{"compound": "HfF4", "space_group": "I4/mmm", "method": "r2SCAN", "calculated band gap [eV]": 5.9}
{"compound": "Fe₃O₂Br₅", "space_group": "#31", "method": "r2SCAN+U+rVV10", "magnetic moment [μB per atom]": 0.0}
{"compound": "LuRh₆Ge₄", "space_group": "#187", "method": "r2SCAN, from the optical spectrum", "ωp,intra [eV]": 3.18}
{"compound": "IrAl₅", "space_group": "#140", "method": "PBE", "volume [Å^3/atom]": 17}
{"compound": "SnSi₃", "space_group": "#42", "system": "ε_biax = -0.5% in the (001) plane", "method": "r2SCAN", "E_strain [meV atom⁻¹]": 0.534, "average in-plane stress (tensile positive) [GPa]": -0.690}
{"compound": "CaGeH", "space_group": "R-3m", "method": "PBEsol with the coupling to phonons", "linear specific heat coefficient [mJ/(mol K²)]": 1.25}
{"compound": "Mo₂NbCN₂", "space_group": "#156", "method": "PBE", "average DOS within approximately ±0.2 eV of the Fermi level [states/eV per atom]": 0.323}
{"compound": "Cd₂SSe", "space_group": "#187", "method": "PBEsol", "heat of formation [eV/atom]": -0.5}
{"compound": "W", "space_group": "#229", "method": "PBEsol", "volume [Å^3/atom]": 16, "expt.": "volume = 15.85 Å³/atom (298 K, diffraction)"}
{"compound": "Nb-doped MoSe₂ (10^17.6 cm⁻³) grown at 1100 °C with an anion share of 0.85", "method": "VASP (PBEsol)", "log10 p (cm^-3)": 17.42, "thermal ionisation energy of the acceptor [eV]": 0.0840, "log₁₀ of the solute saturation concentration in cm⁻³": 21.09, "dopant supersaturation [eV]": -1.48}
{"compound": "Ti₄CN₃", "space_group": "#221", "method": "PET-OMAD-S (machine-learned potential)", "heat of formation [eV/atom]": -1.7}
{"compound": "TaS2", "space_group": "R-3m", "system": "sheet, 3 layers", "method": "vdW-DF2", "cleavage energy Ecl [J m⁻²]": 0.3}
{"compound": "η-Ti3N2", "space_group": "R-3m", "method": "r2SCAN+rVV10", "photon-energy span of the hyperbolic band [eV]": 0.00, "chroma": 6, "L*": 80, "CIELAB a*": -1, "CIELAB yellow-blue coordinate b*": 6, "minimum ħω_p over polarizations [eV]": 2.53}
{"compound": "BiCd₂O₂(PO₄)", "space_group": "#62", "method": "r2SCAN", "magnetic moment [μB per atom]": 0.0}
{"compound": "Pt3Pb2Se2", "space_group": "R-3m", "method": "r2SCAN", "heat of formation [eV/atom]": -0.4}
{"compound": "δ-WC", "system": "+2.25% biaxial strain parallel to (101̄0), zero out-of-plane strain", "method": "r2SCAN", "remark": "without LO-TO splitting", "highest-frequency Γ mode without LO–TO splitting [cm-1]": 582}
{"compound": "Re₃B₂C", "space_group": "#156", "method": "LDA", "TDDFT absorption depth at 30.4 nm [nm]": 38.8, "TDDFT absorption depth at 58.4 nm [nm]": 4.8, "30.4 nm reflectivity calculated with time-dependent DFT [%]": 0.59, "58.4 nm reflectivity calculated with time-dependent DFT [%]": 41.2}
{"compound": "KCuPdSe₅", "space_group": "#11", "method": "HSE06", "calculated Eg (direct) [eV]": 1.88}
{"compound": "3R-WS2", "space_group": "R3m", "system": "sheet, 4 layers", "method": "PBEsol+D3(BJ)-ATM+SOC", "cleavage energy Ecl [J m⁻²]": 0.7}
{"compound": "MgPdAg", "space_group": "#99", "method": "r2SCAN", "density [g/cc]": 8.06, "decomposition energy (negative if stable) [meV atom⁻¹]": 63, "cohesive energy Ec [eV/atom]": 3.31, "density of states at the Fermi level [per eV per atom]": 0.26}
{"compound": "LaBiScAlO6", "space_group": "R3", "method": "PBE", "remark": "doubtful", "harmonic average of the effective mass of holes over crystal directions [m₀]": 4.746}
{"compound": "MnV3(OH)12", "space_group": "Pc", "method": "r2SCAN+U+rVV10", "density [g/cc]": 2.97, "decomposition energy (negative if stable) [meV atom⁻¹]": 37}
{"compound": "orthorhombic RbClO₄", "method": "r2SCAN+rVV10", "density [g/cc]": 3.21, "decomposition energy (negative if stable) [meV atom⁻¹]": 0, "cohesive energy Ec [eV/atom]": 3.06, "expt.": "density = 3.04 g/cm³ (298 K)"}
{"compound": "LaPtBi", "space_group": "P-62m", "system": "no spin", "method": "PBE", "heat of formation [eV/atom]": -0.9}
{"compound": "LaBiO2Se", "space_group": "I4mm", "system": "no spin", "method": "r2SCAN", "volume [Å^3/atom]": 20}
{"compound": "Lu₅Tl₃", "space_group": "#193", "method": "r2SCAN", "heat of formation [eV/atom]": -0.4}
{"compound": "K6HgTe4", "space_group": "P63mc", "method": "r2SCAN+rVV10", "remark": "without LO-TO splitting", "highest-frequency Γ mode without LO–TO splitting [cm-1]": 154}
{"compound": "SnSb", "space_group": "#194", "method": "PBEsol", "average DOS within approximately ±0.4 eV of the Fermi level [states/eV per atom]": 0.480}
{"compound": "layered α-LiAlO₂", "system": "at a pressure of 3 GPa", "method": "HSE06@PBE", "calculated band gap [eV]": 8.5}
{"compound": "Sr₂AsCl", "space_group": "#15", "method": "G0W0 with spin-orbit coupling", "calculated band gap [eV]": 2.6}
{"compound": "CsNaAgF6", "space_group": "P4/nmm", "method": "r2SCAN", "calculated band gap [eV]": 0.5}
{"compound": "Cs₂PoTeO₆", "space_group": "#225", "method": "r2SCAN+rVV10", "calculated band gap [eV]": 1.2}